Calculated properties

## UPa3K4O12 (Im-3m)
DFT-r2SCAN results
ΔE to next VB (same spin): 1.71 eV
separation of the valence-band edges of the two spin channels: 1.66 eV

## rock-salt InP
DFT-r2SCAN results
density of states within about 0.2 eV of the Fermi energy: 0.504 states/eV per atom
average Fermi velocity: 7.079 10⁵ m/s
Hill-averaged shear modulus G_H: 41.51 GPa
modulus of elasticity (Hill average): 107.1 GPa
C11: 160.6 GPa
C12: 47.02 GPa
measured: InP (F-43m): shear modulus 34.3 GPa (isotropic average of measured elastic constants), Young's modulus 95 GPa (polycrystal)

## Al3Cu2 (P-3m1), Ir_Cu defect, 1-in-12 replacement
DFT-HSE06 results
density of states within about 0.4 eV of the Fermi energy: 0.219 states/eV per atom

## Zn6Cu8Mn (R-3)
DFT-r2SCAN results
PDOS(E_F) of manganese 3d orbitals per eV per atom of Mn: 0.47
PDOS(E_F) of copper 3d orbitals per eV per atom of Cu: 0.092
PDOS(E_F) of zinc 3d orbitals per eV per atom of Zn: 0.006